First-principles data

Crystal	Space group	Theory	Remark	Result	experiment
zircon-type scandium orthoarsenate	-	r2SCAN	-	lattice thermal conductivity κa at 300 K from r2SCAN BTE calculations 9.48 W/m-K; κL along b at 300 K (r2SCAN, phonon BTE) 9.48 W/m-K; phonon thermal conductivity along the c axis at 300 K from r2SCAN Boltzmann transport calculations 11.77 W/m-K; phonon mean free path at 50% cumulative lattice thermal conductivity at 300 K (BTE, r2SCAN) 26.6 nm; r2SCAN-BTE orientationally averaged lattice thermal conductivity at 300 K in the isotopically pure limit 10.26 W/m-K; relative weight of four-phonon processes in the scattering of heat-conducting phonons at 300 K (r2SCAN Boltzmann transport) 6.8 %	-
AlSSm₂	Cmcm, No. 63	r2SCAN	without scattering by electrons; metallic, and in good metals electrons carry most of the heat; the lattice part leaves out scattering by electrons, so may be too high	lattice thermal conductivity κa at 300 K from r2SCAN BTE calculations 8.68 W/m-K; κL along b at 300 K (r2SCAN, phonon BTE) 5.22 W/m-K; phonon thermal conductivity along the c axis at 300 K from r2SCAN Boltzmann transport calculations 10.18 W/m-K; r2SCAN-BTE orientationally averaged lattice thermal conductivity at 300 K in the isotopically pure limit 8.52 W/m-K; κL along the highest-κ direction at 300 K (r2SCAN, BTE) 10.18 W/m-K	-
X2-yttrium monosilicate	C2/c, No. 15	r2SCAN	-	lattice thermal conductivity κa at 300 K from r2SCAN BTE calculations 3.68 W/m-K; κL along b at 300 K (r2SCAN, phonon BTE) 3.95 W/m-K; phonon thermal conductivity along the c axis at 300 K from r2SCAN Boltzmann transport calculations 3.64 W/m-K; phonon mean free path at 50% cumulative lattice thermal conductivity at 300 K (BTE, r2SCAN) 27.8 nm; r2SCAN-BTE orientationally averaged lattice thermal conductivity at 300 K in the isotopically pure limit 3.75 W/m-K; relative weight of four-phonon processes in the scattering of heat-conducting phonons at 300 K (r2SCAN Boltzmann transport) 7.3 %	thermal conductivity 4.4 W/(m K) (295 K)